First ionization energy
- Mn: 7.43 eV
- Fe: 7.90 eV